{"compound": "tetragonal BeHgS₂", "space_group": "P-4m2, No. 115", "system": "-1.5% axial strain in the [001] direction", "method": "vdW-DF3-opt2", "volume per atom [Å³/atom]": 19.4}
{"compound": "orthorhombic ScSn₃", "space_group": "Cmcm, No. 63", "method": "DFT-r2SCAN", "volume per atom [Å³/atom]": 24.7}
{"compound": "monoclinic dicalcium germanate (Ca₂GeO₄)", "space_group": "P2₁/c, No. 14", "observed": "Ca2GeO4 (Pnma): volume = 14.46 Å³/atom (295 K, diffraction)", "method": "DFT-r2SCAN", "volume per atom [Å³/atom]": 13.0}
{"compound": "monoclinic La₂Fe₂Al₂C", "space_group": "C2/m, No. 12", "method": "DFT (LDA)", "volume per atom [Å³/atom]": 17.7}
{"compound": "monoclinic CoNi₂", "space_group": "C2/c, No. 15", "method": "DFT-r2SCAN", "volume per atom [Å³/atom]": 10.6}
{"compound": "orthorhombic lithium aluminum disulfide (LiAlS₂)", "space_group": "Pna2₁, No. 33", "method": "r2SCAN+rVV10", "volume per atom [Å³/atom]": 19.6}
{"compound": "orthorhombic Ca₂Au₃As", "space_group": "Fmmm, No. 69", "method": "DFT-r2SCAN", "volume per atom [Å³/atom]": 22.6}
{"compound": "trigonal MgCdSnS₃", "space_group": "P3m1, No. 156", "system": "(11-20) biaxial strain, ε = +0.5%", "method": "DFT-HSE06", "volume per atom [Å³/atom]": 21.0}